Measured properties

## Sm (Sm type, R-3m, hexagonal axes, 9 atoms per cell, 298 K)
Measured results
volume of the conventional unit cell: 299 Å³

## Rb2NaNiF6 (Fm-3m, 40 atoms per cell, powder)
Measured results
volume of the conventional unit cell: 586.4 Å³

## AlB2 (hexagonal, P6/mmm, Z = 1)
Measured results
volume of the conventional unit cell: 25.25 Å³

## Zn(InTe2)2 (I-4, Z = 2)
Measured results
volume of the conventional unit cell: 456.2 Å³

## CrSb2 (Pnnm, 6 atoms per cell, powder)
Measured results
volume of the conventional unit cell: 135.6 Å³

## BaLiF3 (Pm-3m, Z = 1, 298 K, powder neutron diffraction)
Measured results
volume of the conventional unit cell: 63.69 Å³

## H9C6SNO5 (P21, Z = 2, 293 K, diffraction)
Measured results
volume of the conventional unit cell: 419.3 Å³

## C9H10BrNO (Cc, 88 atoms per cell, 173 K, diffraction)
Measured results
volume of the conventional unit cell: 944.8 Å³

## Er2Mn2O7 (Fd-3m, 88 atoms per cell)
Measured results
volume of the conventional unit cell: 966.8 Å³

## NaBr (fcc, Fm-3m, 8 atoms per cell, 298 K)
Measured results
volume of the conventional unit cell: 213 Å³

## ThGeO4 (I41/amd, 24 atoms per cell, powder diffraction refinement)
Measured results
volume of the conventional unit cell: 342.9 Å³

## NaLaMgWO6 (C2/m, 40 atoms per cell, diffraction)
Measured results
volume of the conventional unit cell: 481.9 Å³